When GaY2SbO7 (Imma) is calculated with r2SCAN, the computed minimum direct band gap is 3.39 eV and the bandgap calculated with spin–orbit coupling (SOC) is 3.39 eV.
We ran HSE06 on BeCu2SiTe4 (I-42m) and found that its computed minimum direct band gap is 1.06 eV and its bandgap calculated with spin–orbit coupling (SOC) is 0.60 eV.
When Ge4SeS3 (Pm) is calculated with GW (G₀W₀@r2SCAN), the computed minimum direct band gap is 1.33 eV, the renormalisation factor Z at the valence-band maximum is 0.76, the Z factor at the conduction band edge is 0.77, the bandgap calculated with spin–orbit coupling (SOC) is 1.26 eV and the computed min. direct gap (incl. SOC) is 1.31 eV.
When CaSnO3 (Pnma) is calculated with HSE06, the computed minimum direct band gap is 4.29 eV and the bandgap calculated with spin–orbit coupling (SOC) is 4.19 eV. Experimentally, it has an optical gap of 4.44 eV (at an unstated temperature).
When antifluorite K2Te is calculated with HSE06, the computed minimum direct band gap is 2.96 eV, the bandgap calculated with spin–orbit coupling (SOC) is 2.70 eV, the ρ is 2.48 g/cc and the energy relative to the most stable decomposition products is -181 meV atom⁻¹. In the lab, it shows a density of 2.51 g/cm³ (fluorite, X-ray).
When Cs2Se4S (P-1) is calculated with HSE06, the computed minimum direct band gap is 1.50 eV and the bandgap calculated with spin–orbit coupling (SOC) is 1.46 eV.
We ran r2SCAN+rVV10 on C14H12N2O6 (P2_1/c) and found that its computed minimum direct band gap is 2.70 eV.
We ran HSE06 on Cd3I5Cl (P31m) and found that its computed minimum direct band gap is 3.51 eV and its bandgap calculated with spin–orbit coupling (SOC) is 3.05 eV.
We ran HSE06 on SiO2 (Fddd) and found that its computed minimum direct band gap is 7.73 eV. When SiO2 (P42/mnm) is measured, the optical gap is 8.75 eV (single crystal, 290 K, optical absorption threshold).
When MgLiRbPo2 (I-4m2) is calculated with HSE06, the computed minimum direct band gap is 2.09 eV, the bandgap calculated with spin–orbit coupling (SOC) is 1.38 eV and the computed min. direct gap (incl. SOC) is 1.38 eV.
We ran HSE06 on Cs2LiAlCl6 (P-3m1) and found that its computed minimum direct band gap is 6.24 eV and its bandgap calculated with spin–orbit coupling (SOC) is 6.24 eV.
When AlOsTaMg (F-43m) is calculated with HSE06, the computed minimum direct band gap is 1.53 eV, the bandgap calculated with spin–orbit coupling (SOC) is 0.96 eV and the computed min. direct gap (incl. SOC) is 1.43 eV.
When GaRhO3 (R-3) is calculated with HSE06, the computed minimum direct band gap is 3.39 eV and the bandgap calculated with spin–orbit coupling (SOC) is 3.34 eV.
We ran HSE06 on OsCuO3 (R-3c) and found that its computed minimum direct band gap is 1.16 eV and its ρ is 9.72 g/cc.
When UPm6O12 (R-3) is calculated with HSE06 (remark: 4f levels left out), the computed minimum direct band gap is 3.62 eV, the bandgap calculated with spin–orbit coupling (SOC) is 3.44 eV and the computed min. direct gap (incl. SOC) is 3.47 eV.
When C3H5F5N2O2V2 (P2_1) is calculated with HSE06, the computed minimum direct band gap is 4.44 eV.